Promethium's first ionization energy is 539 kJ/mol.

Lr's first ionization energy is 479 kJ/mol.